DFT results

| Formula | Symmetry | Theory | Remark | Result | observed |
|---|---|---|---|---|---|
| Ba₂TiO₄ | Cmcm, no. 63 | HSE06 hybrid DFT | - | calculated least direct gap 3.66 eV | - |
| Cs₂TaTlPo₄ | I4̄2m, no. 121 | HSE06 hybrid DFT | - | calculated least direct gap 2.12 eV | - |
| BaV2O6 | C2/m | HSE06 hybrid DFT | - | calculated least direct gap 4.16 eV | - |
| BaSb₂O₆ | P3̄1m, no. 162 | r2SCANh | - | calculated least direct gap 4.87 eV; density 5.61 g/cm³; energy above competing phases -156 meV/atom | - |
| HgZrF₆ | R3̄, no. 148 | HSE06 hybrid DFT | - | calculated least direct gap 6.34 eV | - |
| KSm₂CuSe₄ | Cmcm, no. 63 | HSE06 hybrid DFT | 4f levels left out | calculated least direct gap 1.83 eV | - |
| Li₂WO₄ | I4̄2d, no. 122 | r2SCAN meta-GGA | - | calculated least direct gap 5.46 eV | - |
| LiCuCl₂ | I4̄2d, no. 122 | DFT (PBE) | - | calculated least direct gap 1.86 eV | - |
| RbCaLuSe3 | P3m1 | r2SCAN+rVV10 | - | calculated least direct gap 2.04 eV | - |
| Sr₂GaNbO₆ | I4/m, no. 87 | HSE06 hybrid DFT | - | calculated least direct gap 4.96 eV | band gap = 3.8 eV (powder, diffuse reflectance) |
| BiNbO₄ | C2/c, no. 15 | HSE06 hybrid DFT | - | calculated least direct gap 3.78 eV | BiNbO4 (P-1): optical gap = 3.36 eV (at an unstated temperature, by diffuse reflectance, on a polycrystal) |
| NaZnP | P6₃/mmc, no. 194 | HSE06 hybrid DFT | - | calculated least direct gap 1.93 eV | - |
| KSi₃AsSe₅ | P1, no. 1 | HSE06 hybrid DFT | - | calculated least direct gap 2.56 eV | - |
| Rb₃CrN₃ | P1̄, no. 2 | HSE06 hybrid DFT | - | calculated least direct gap 1.81 eV | - |
| BaAg₂SiS₄ | I222, no. 23 | HSE06 hybrid DFT | - | calculated least direct gap 2.25 eV | BaAg2SiS4 (I-42m): smallest direct gap = 2.7 eV (powder, diffuse reflectance) |
| CdInGaTe₄ | I4̄, no. 82 | r2SCAN+rVV10 | - | calculated least direct gap 0.95 eV | - |
| β-Mg₃As₂ | P3̄m1, no. 164 | HSE06 hybrid DFT | - | calculated least direct gap 1.77 eV | Mg3As2 (cubic, Ia-3): band gap = 2.6 eV |
| CaTiO₃ | R3c, no. 161 | r2SCAN meta-GGA | - | calculated least direct gap 3.31 eV | CaTiO3 (orthorhombic perovskite, Pnma): smallest direct gap = 3.5 eV (Gamma-Gamma, approximate) |
| PbBiS₂F | P4/nmm, no. 129 | HSE06 hybrid DFT | - | calculated least direct gap 1.47 eV | - |
| CuInAs₂S₆ | P31c, no. 159 | HSE06 hybrid DFT | - | calculated least direct gap 1.94 eV | - |
| NbO₂F | P2₁, no. 4 | HSE06 hybrid DFT | - | calculated least direct gap 3.83 eV | NbO2F (ReO3 type, Pm-3m): optical gap = 3.1 eV (diffuse reflectance) |
| LiNi₃O₄ | C2/m, no. 12 | r2SCAN+U | - | calculated least direct gap 0.80 eV | - |
| SrPbZnI₆ | P1, no. 1 | r2SCAN+rVV10 | - | calculated least direct gap 3.05 eV | - |
| xenotime-type LaPO₄ | - | HSE06 hybrid DFT | - | calculated least direct gap 7.29 eV | LaPO4 (P21/c): band gap = 8.7 eV |
| CsCl-type TlI | - | HSE06 hybrid DFT | - | calculated least direct gap 2.67 eV | TlI (Cmcm): band gap = 2.8 eV |
| TlCaI₃ | R3c, no. 161 | HSEsol | - | calculated least direct gap 4.50 eV; density 4.92 g/cm³; energy above competing phases 32 meV/atom | - |
| KBaBi | F4̄3m, no. 216 | HSE06 hybrid DFT | - | calculated least direct gap 1.80 eV | - |
| AlSnSbO₆ | P312, no. 149 | HSE06 hybrid DFT | - | calculated least direct gap 3.22 eV; density 6.43 g/cm³ | - |
| LaGd₇Be₄O₁₆ | P1, no. 1 | r2SCAN meta-GGA | - | calculated least direct gap 4.37 eV | - |
| TlBiSe₂ | P3m1, no. 156 | HSE06 hybrid DFT | - | calculated least direct gap 0.56 eV | - |
| NaSm(CO₃)₂ | R3̄, no. 148 | HSE06 hybrid DFT | 4f levels left out | calculated least direct gap 6.73 eV | - |
| KSrCl₃ | Pnma, no. 62 | HSE06 hybrid DFT | - | calculated least direct gap 6.69 eV | - |